At the PBEsol+DMFT at 600 K with a fixed double counting level, orthorhombic Ni₂VScH₆ in Amm2 shows a smaller of the magnetic-ion shares of the valence and conduction band edge states in DMFT, taken as 0 when no gap exists or a wide band sets it of 0.0 %.

At the r2SCAN+rVV10 level, monoclinic In₃TlS₅ in C2/m shows a crystal density of 5.52 g/cm^3, an E_hull (compound itself excluded from the hull) of -7 meV atom⁻¹ and a cohesive energy (E_coh) of 3.61 eV atom⁻¹.

At the r2SCAN+U level, LiNbO3-type FeScO3 in R3c shows a maximum local moment m_max of 3.91 Bohr magnetons, a Js of 0.00 T and an E(lowest non-FM order) − E(FM) of -165 meV per magnetic atom. In experiments on FeScO3 (R3c), the ordered moment is 3.71 μB (for Fe, 5 K, neutron powder diffraction).

At the r2SCAN+U level, K2Co5O9 in C2/m shows a maximum local moment m_max of 2.72 Bohr magnetons, a Js of 0.00 T and an E(lowest non-FM order) − E(FM) of -84 meV per magnetic atom.

According to HSE06@PBE, tetragonal ordered In₀.₅Al₀.₅P in P-4m2 has a theoretical bandgap energy of 2.3 eV. In experiments on In0.5Al0.5P (zincblende random alloy, F-43m), the smallest direct gap is 2.6 eV (film, low-temperature optical absorption).

According to revTPSS, LaBi2O4Cl in P4/mmm (on the lattice of YBi2O4Cl) has a theoretical min. direct gap of 1.613 eV. As measured, unstrained LaBi2O4Cl (P21/c) has a band gap of 2.79 eV (powder, optical absorption edge).

According to r2SCAN+U, RaFeO3 in P-3m1 has a crystal density of 7.36 g/cm^3 and an E_hull (compound itself excluded from the hull) of 48 meV atom⁻¹.

According to r2SCAN meta-GGA, HfOsBe2 in P4/mmm has a crystal density of 12.54 g/cm^3, a cohesive energy (E_coh) of 5.72 eV atom⁻¹ and a DOS(EF) of 0.441 per eV per atom.

According to r2SCAN meta-GGA, tetragonal CuCaO₂ in P4/mmm has a maximum local moment m_max of 0.47 Bohr magnetons, a Js of 0.00 T and an E(lowest non-FM order) − E(FM) of -40 meV per magnetic atom. In the lab, CuCaO2 (P4/mmm) shows an ordered moment of 0.51 μB (for Cu).

At the r2SCAN, of the electrons alone level, orthorhombic ScOBr in Pmmn shows a n of 1.955 and a refractive index anisotropy (Δn) of 0.215.

According to a learned potential, quasi-harmonic to first order, on a structure that the potential relaxed and DFT didn't, orthorhombic TaAlPt₂O₈ in Imm2 has a MLIP-predicted CLTE at room temperature, averaged over the three axes of 2.9 ×10⁻⁶ K⁻¹, an average linear CTE (300–1000 K, MLIP) of 4.3 ×10⁻⁶ K⁻¹, an average Grüneisen parameter at room temperature from a machine-learning potential of 0.78, a thermal pressure coefficient αK_T at room temperature (MLIP) of 2.14 MPa/K, an axial thermal expansivity along a at room temperature using a machine-learned force field of 2.0 ×10⁻⁶ K⁻¹ and a linear thermal expansivity parallel to b at room temperature (machine-learned force field) of 4.0 ×10⁻⁶ K⁻¹.

At the GW (G₀W₀@PBE) level, antifluorite Li₂Te (under uniaxial strain of +1.2% in the [111] direction) shows a theoretical bandgap energy of 3.7 eV.

At the HSE06 hybrid DFT level, orthorhombic NbLi₃O₄ in Pmmn (remark: without LO-TO splitting) shows a maximum zone-center phonon frequency (no LO-TO splitting) of 820 1/cm.

At the PET-OMat-S (machine-learned potential) level, rhombohedral ordered Sc₀.₅In₀.₅N in R-3m shows an isotropic shear modulus μ (Hill approximation) of 94.38 GPa, a Hill-averaged Young's modulus of 240.3 GPa, an elastic stiffness constant C11 of 342.0 GPa, an elastic stiffness constant C12 of 107.1 GPa, an elastic stiffness constant C13 of 92.45 GPa and an elastic stiffness constant C33 of 320.2 GPa.

According to r2SCAN+rVV10, Cu2NiSnSe4 in C2 has a crystal density of 5.88 g/cm^3, an E_hull (compound itself excluded from the hull) of 34 meV atom⁻¹, a cohesive energy (E_coh) of 3.75 eV atom⁻¹ and a DOS(EF) of 0.11 per eV per atom.

According to r2SCAN meta-GGA, orthorhombic YB₂C₂ in Pmmm has a formation enthalpy of -0.4 eV atom⁻¹.